SSiTi (No. 139) was studied in GGA-PBEsol, where its V/N equals 14.6 Å³/atom.

AlB$_2$N$_2$P (No. 156) ((0001)-plane biaxial strain: -1.5%) was studied in PET-OMat-S (machine-learned potential), where its V/N equals 9.4 Å³/atom.

AgPo$_2$Y (No. 156) was studied in HSE, where its V/N equals 34.8 Å³/atom.

Hf2OsZn (Fm-3m) was studied in r²SCAN, where its V/N equals 17.5 Å³/atom.

AgCdSb2O7 (Imma) was studied in r²SCAN, where its V/N equals 12.4 Å³/atom.

WO3 (P31m) was studied in r2SCAN+U, where its V/N equals 15.1 Å³/atom. Experiment gives WO3 (P21/c) a volume of 13.22 Å³/atom (diffraction).

B2 OsZr was studied in rev-vdW-DF2, where its V/N equals 17.6 Å³/atom. In the lab, OsZr (Pm-3m) shows a volume of 17.37 Å³/atom (diffraction).

AgCl$_5$Li$_4$ (No. 87) was studied in r²SCAN, where its V/N equals 18.0 Å³/atom.

Ni3SiAs5 (P2/m) was studied in r²SCAN, where its V/N equals 15.9 Å³/atom.

Within r²SCAN, KCa2Pt2 (I4/mmm) is found to have a V/N of 27.9 Å³/atom.

Within r²SCAN, ZnH$_2$C$_4$O$_6$ (No. 5) is found to have a V/N of 11.2 Å³/atom.

Within r²SCAN, Sn3GeTeS3 (Pmn21) is found to have a V/N of 26.7 Å³/atom.

zinc-blende GaP (F-43m) was studied in GGA-PBE, where its V/N equals 20.8 Å³/atom. In the lab, it shows a volume of 20.24 Å³/atom (diffraction).

Within rigid-ion Morse (force field), MgO$_3$Zn$_2$ (No. 139) (uniaxial [001] strain of -2.25%) is found to have a V/N of 9.1 Å³/atom.

Within GGA-PBE, Be$_2$Cl$_5$Rb (No. 157) is found to have a V/N of 25.9 Å³/atom.

Within GGA-PBE, alpha-O$_2$Pb (No. 60) is found to have a V/N of 14.4 Å³/atom. In the lab, O2Pb (Pbcn) shows a volume of 13.49 Å³/atom (diffraction).

AgLiTe (No. 129) was studied in r2SCAN+rVV10, where its V/N equals 23.3 Å³/atom.

Within r²SCAN, Cl$_3$Cs$_4$F$_9$Pb$_4$ (No. 99) is found to have a V/N of 26.6 Å³/atom.

AlC$_3$Nb$_4$ (No. 194) was studied in r²SCAN, where its V/N equals 13.0 Å³/atom.

AlBe$_4$Nb (No. 65) (ISPIN = 1) was studied in r²SCAN, where its V/N equals 10.8 Å³/atom.

Within r²SCAN, Ga$_3$NiSr (No. 63) is found to have a V/N of 18.9 Å³/atom.

Cl$_6$FeSbTl (No. 2) was studied in r2SCAN+rVV10, where its V/N equals 28.1 Å³/atom.

Mg2InSbO6 (R3) was studied in r²SCAN, where its V/N equals 11.2 Å³/atom.

Within r2SCAN+rVV10, HgTe (No. 223) is found to have a V/N of 43.7 Å³/atom. In experiments on HgTe (F-43m), the volume is 33.50 Å³/atom (diffraction).